Calculated properties

Task: estimate the LDA result for Cu2InGaSe4 [I-4].
Answer: stiffness matrix element C33 40.59 GPa, stiffness matrix element C44 6.74 GPa, Poisson's ratio (Hill) 0.331, longitudinal sound speed in the polycrystalline material 2.973 km/s, aggregate shear-wave velocity V_S 1.496 km/s and Debye temperature derived from elastic moduli 175.0 K

Q: What does r²SCAN give for WMo2Cr [P4mm]?
A: The N(E_F) including spin-orbit coupling is 0.46 per eV per atom.

Task: estimate the r2SCAN+D3 result for chalcopyrite cadmium tin arsenide.
Answer: longitudinal sound velocity 4.03 km/s, transverse sound velocity v_t 2.13 km/s and T_Debye 232 K
In experiments on it, the transverse speed of sound is 2.06 km/s and the Debye temperature is 234.4 K (T to 0 K).

Task: estimate the r²SCAN result for BGeMo2 [P6_3/mmc, No. 194].
Answer: unscreened Drude ħω_p 4.75 eV, smallest principal Drude plasma energy ħω_p 4.58 eV, energy of the lowest plasmon mode 21.82 eV, negative of the ratio of the real to the imaginary part of the permittivity at 633 nm 0.02, percentage of solar radiation absorbed by an opaque slab 47 % and fraction of daylight transmitted by a 10-nm-thick film 28 %

Q: What does r²SCAN give for CuHf4Pt [Cmmm, No. 65]?
A: The bulk modulus B_0 is 145 GPa.

Task: estimate the r²SCAN result for PdRuY2 [P4/mmm, No. 123].
Answer: interband part of Im ε(ω) at a photon energy of 3 eV 9.8 and interband part of Im ε(ω) at a photon energy of 5 eV 8.6

Q: What does r2SCAN with HSE06 band edges give for a film of W on AlN (000-1) (remark: this method failed its lab check)?
A: The Schottky barrier height for electrons is 2.44 eV and the Schottky barrier height for holes is 3.17 eV.

Task: estimate the r2SCAN with spin–orbit coupling result for Zr2Co3Pt [R-3m].
Answer: orbital magnetic moment of zirconium with spins along c -0.010 Bohr magnetons, orbital magnetic moment of cobalt with spins along c 0.061 Bohr magnetons, orbital magnetic moment of platinum with spins along c 0.006 Bohr magnetons, orbital moment of Zr for a-axis magnetisation -0.015 Bohr magnetons, orbital moment of Co for a-axis magnetisation 0.075 Bohr magnetons and orbital moment of Pt for a-axis magnetisation 0.014 Bohr magnetons

Q: What does r²SCAN give for w-boron nitride?
A: The average electron effective mass is 0.41 m_0.

Task: estimate the r2SCAN+rVV10 result for C6H3B3F9K3 [P-1, No. 2].
Answer: E_form -1.85 eV atom⁻¹

Task: estimate the r²SCAN result for Zr3FeB7 [Cmcm].
Answer: V_zz(Fe) -1.12 ×10²¹ V/m² and quadrupole asymmetry parameter for iron 0.65

Task: estimate the r²SCAN result for ordered W0.75Mo2.25Ge [Pm, No. 6].
Answer: plasma frequency 5.48 eV, rms band velocity at the Fermi level 6.19 ×10⁵ m/s, interconnect figure of merit ρλ 10.4 ×10⁻¹⁶ Ω m², plasma frequency along the direction where it is lowest 5.10 eV, maximum Drude plasma frequency 5.77 eV and electrical resistivity times electron mean free path (ρ·λ) for transport along the best axis 9.36 ×10⁻¹⁶ Ω m²

Q: What does BLYP give for BaNd2Ti3O10 [P21/m]?
A: The E_form is -3.35 eV atom⁻¹.

Task: estimate the EAM (force field) result for MoTi2Zr [P4/mmm, No. 123] (remark: doubtful: it relaxed to a cell whose proportions differ from the given one's by over 8%).
Answer: stiffness matrix element C44 86.56 GPa, Poisson's ratio (Hill) 0.340, longitudinal sound speed in the polycrystalline material 5.724 km/s, aggregate shear-wave velocity V_S 2.820 km/s and Debye temperature derived from elastic moduli 361.0 K

Task: estimate the r²SCAN result for Ba2Cu2S5Zr [C2/m, No. 12].
Answer: highest polar longitudinal optical phonon frequency 334 1/cm

Q: What does r²SCAN give for Au6ScSi2 [P4/mmm, No. 123]?
A: The optical dielectric constant (real part, 633 nm) is -4.4 and the optical dielectric constant (imaginary part, 633 nm) is 16.

Task: estimate the revPBE result for GdFeO3 [Pnma].
Answer: lattice parameter a 5.709 Å, lattice constant b 7.765 Å and lattice parameter c 5.391 Å
Experimentally, it has a = 5.598, b = 7.671, c = 5.352 Å (295 K, powder XRD, on the paper's own axes).

Task: estimate the r²SCAN result for K2CuCdF6 [P4/mmm].
Answer: DOS effective mass m_d* of the conduction band 20 m_0, conduction band effective density of states N_c at 300 K 2.3e+21 cm^-3, energy distance to the next-lowest conduction band with the same spin orientation 1.83 eV, hole effective mass 2.2 m_0, hole DOS effective mass 2.9 m_0 and 300 K effective density of valence-band states N_V 1.2e+20 cm^-3

Task: estimate the r2SCAN+rVV10 result for BaCl8Cs4K3 [R-3m, No. 166].
Answer: interband part of Im ε(ω) at a photon energy of 3 eV 0.04 and interband part of Im ε(ω) at a photon energy of 5 eV 0.03

Task: estimate the r2SCAN with HSE06 band edges result for a N-on-S substitution (NS) in HgMg2S3 [Fdd2, No. 43] (Wyckoff position 16b at (0, 0.25, 0.37), most favourable chemical potential limit for the defect) (remark: further charges may be stable).
Answer: formation energy (E_F = E_g/2) 3.63 eV

Task: estimate the r2SCAN+rVV10 result for amorphous As29Ge19Si11Se41 (remark: a learned potential made the glass; this method failed its lab check; its conductivities tend to be low).
Answer: harmonic (Allen-Feldman) thermal conductivity at 600 K 0.167 W/m·K

Task: estimate the r²SCAN result for ScZrPd3 [C2/m].
Answer: Bader partial charge averaged over Sc sites 1.58 e, Bader partial charge averaged over Zr sites 1.59 e and Bader partial charge averaged over Pd sites -1.06 e

Q: What does r²SCAN give for Cl2ErO3RbSe [P2_1/c, No. 14] (remark: without LO-TO splitting)?
A: The ω_max(Γ) is 868 1/cm.

Task: estimate the r²SCAN result for AgF6Se [P312, No. 149].
Answer: unscreened Drude ħω_p 2.13 eV, smallest principal Drude plasma energy ħω_p 1.88 eV, energy of the lowest plasmon mode 1.88 eV, onset of interband transitions 0.85 eV, width of the transparent window on the high-energy side of the plasmon 2.47 eV and percentage of solar radiation absorbed by an opaque slab 78 %